First-principles data

Calculations on CuTeF$_6$ (C2/c, monoclinic) with r²SCAN yield an elastic stiffness C46 of -2.7 GPa.

Calculations on IrPdF$_6$ (P-31c, trigonal) with r²SCAN yield a ⟨V$_{Bader}$⟩(Pd) of 14.8 Å3, a ⟨V$_{Bader}$⟩(Ir) of 12.0 Å3 and a ⟨V$_{Bader}$⟩(F) of 12.8 Å3.

With GFN1-xTB (tight binding), we obtain for GeSi11 (P-4m2) an elastic modulus C$_{13}$ of 61.20 GPa, an elastic modulus C$_{33}$ of 126.4 GPa, an elastic modulus C$_{44}$ of 56.42 GPa, a Voigt-Reuss-Hill Poisson ratio ν$_{VRH}$ of 0.269, a Vickers hardness (empirical model) of 6.875 GPa and a polycrystalline longitudinal sound velocity of 7.770 km/s.

With PBEsol, we obtain for Sc$_8$SiC$_5$ (I-4, tetragonal) a polycrystalline shear wave velocity of 4.180 km/s and a θ$_D$ from elastic constants of 570.1 K.

Calculations on Mg$_2$Ba$_3$K$_2$H$_{12}$ (R-3m, rhombohedral) with an estimate of Ce³⁺'s light (r²SCAN+U ΔSCF and a learned potential's force constants) yield an estimated Ce³⁺ Stokes shift of 0.21 eV and an est. emission FWHM per band (Ce³⁺ doublet, 300 K) of 257 meV.

With r²SCAN+rVV10, we obtain for Fm-3m GeTe(110) with a P4$_2$/nmc HfO$_2$(100) overlayer an interfacial work of separation of 0.81 J m-2, a shortest interatomic distance across the interface of 1.87 Å and a dipole potential step across the interface of -1.35 eV.

With r²SCAN, we obtain for AlCr$_5$V$_6$ (Immm, orthorhombic) a slope of ln(magnetic moment) vs. ln(volume) of 5.30 and a bulk modulus under hydrostatic loading of 126 GPa.

With r²SCAN + SOC, we obtain for TcMnBaO$_6$ (P312, trigonal) a m$_{orb}$(Mn) for M ∥ c of -0.016 μ_B, a m$_{orb}$(Tc) for M ∥ c of -0.010 μ_B, a m$_{orb}$(Mn) for M ∥ [1 −1 0] of -0.021 μ_B and a m$_{orb}$(Tc) for M ∥ [1 −1 0] of -0.052 μ_B.

Calculations on ordered PrOI$_{0.5}$Br$_{0.5}$ (P4mm, tetragonal) with r²SCAN+rVV10 (remark: 4f levels left out) yield a calculated bandgap of 4.3 eV.

Calculations on a N$_{O}$ center in β-PbO (in the growth limit that most favours this defect) with r²SCAN+rVV10 with HSE06 band edges yield a formation energy in the +2 charge state with the Fermi level at the valence band maximum of 1.05 eV, a formation energy in the 0 charge state with the Fermi level at the valence band maximum of 3.11 eV and a formation energy in the -1 charge state with the Fermi level at the valence band maximum of 4.24 eV.

With vdW-DF3-opt2, we obtain for SnHf$_2$S$_3$Se$_3$ (P3m1, trigonal) a formation energy from the elements of -1.1 eV per atom.

Calculations on amorphous In$_{0.57}$Ga$_{0.33}$Zn$_{0.1}$O$_{1.45}$ with r²SCAN+rVV10 (remark: a learned potential made the glass; this method failed its lab check; its conductivities tend to be low) yield a vibrational thermal conductivity at 100 K in the Allen–Feldman model of 0.443 W m⁻¹ K⁻¹, a vibrational thermal conductivity at 150 K in the Allen–Feldman model of 0.575 W m⁻¹ K⁻¹, a vibrational thermal conductivity at 200 K in the Allen–Feldman model of 0.664 W m⁻¹ K⁻¹, a vibrational thermal conductivity at 250 K in the Allen–Feldman model of 0.726 W m⁻¹ K⁻¹, a vibrational thermal conductivity at 400 K in the Allen–Feldman model of 0.820 W m⁻¹ K⁻¹ and a vibrational thermal conductivity at 500 K in the Allen–Feldman model of 0.847 W m⁻¹ K⁻¹.